Computed values

With mTASK, we obtain for Ga6ZnSiN8 (P-42m) a theoretical E_gap of 2.6 eV.

Calculations on Pd3Rh2Fe4 (P-3m1) with r2SCAN yield a theoretical E_gap of 0.0 eV.

Calculations on hexagonal Na3Sb (P63/mmc) (on the r2SCAN+rVV10 structure) with r2SCANh yield a theoretical E_gap of 1.4 eV. As measured, it has a band gap of 1.1 eV (hexagonal, Na3As type, n-type).

With r2SCAN, we obtain for ZnHgMgS3 (Imm2) a theoretical E_gap of 1.7 eV.

Calculations on TlLaS2 (R-3m) with DD-RSH-CAM with spin-orbit coupling yield a theoretical E_gap of 2.8 eV.

With LDA (VWN), we obtain for AuCd-type PtMo (+0.5% uniaxial strain parallel to [001]) a theoretical E_gap of 0.0 eV.

With MS2, we obtain for TiNiSb (F-43m) a theoretical E_gap of 0.0 eV.

With HSE12, we obtain for MnAgSe2 (P-3m1) a theoretical E_gap of 0.0 eV.

Calculations on SnCdTl2Te4 (I-42m) with HSE06 yield a theoretical E_gap of 0.8 eV.

With HSE06, we obtain for MnNa4N3 (C2/c) a theoretical E_gap of 3.0 eV.

Calculations on HfPaFe2O8 (I-4m2) with HSE06 yield a theoretical E_gap of 0.0 eV.

With PBEsol, we obtain for dizirconium silicide (Zr2Si) (P4/nmm) a theoretical E_gap of 0.0 eV. Experiment gives Zr2Si (tetragonal, I4/mcm) a band gap of 0 eV (metallic, no gap).

Calculations on tellurium dioxide (TeO2) (P-1) with HSE06 yield a theoretical E_gap of 3.8 eV. Experimentally, TeO2 (α, P41212) has an optical gap of 3.75 eV.

Calculations on FeLaGeO5 (C2/c) with HSE06 yield a theoretical E_gap of 3.5 eV.

With GW (G₀W₀@r2SCAN), we obtain for c-hafnium(IV) nitride (-3% uniaxial strain parallel to [110]) a theoretical E_gap of 1.6 eV. When unstrained Hf3N4 (cubic (c-Hf3N4), I-43d) is measured, the band gap is 1.8 eV.

Calculations on La5P3Te (C2/m) with HSE06 yield a theoretical E_gap of 0.0 eV.

Calculations on AlInCuLiTe4 (I-4) (under uniaxial strain of +3% in the [110] direction, other dimensions fixed) with HSEsol yield a theoretical E_gap of 1.9 eV.

Calculations on Ag6Se2ClF (R3) with HSE06 yield a theoretical E_gap of 1.0 eV.

With PBEsol+DMFT, we obtain for CuMn5Ge2 (Amm2) (under uniaxial strain of -3% in the [010] direction, other dimensions fixed) a theoretical E_gap of 0.0 eV.

Calculations on PdCs4 (I4/mmm) with r2SCAN+rVV10 yield a theoretical E_gap of 0.0 eV.

With HSE06, we obtain for PdLaBaSe3 (Cmcm) a theoretical E_gap of 0.0 eV.

With r2SCAN, we obtain for B2 quicklime a theoretical E_gap of 3.3 eV. Experiment gives CaO (Fm-3m) an optical gap of 6.9 eV (at an unstated temperature).

Calculations on Cu2BaO2 (I4_1/amd) with TPSS yield a theoretical E_gap of 1.4 eV.

With HSE06, we obtain for SrPuO8Te2 (C2/m) a theoretical E_gap of 3.0 eV.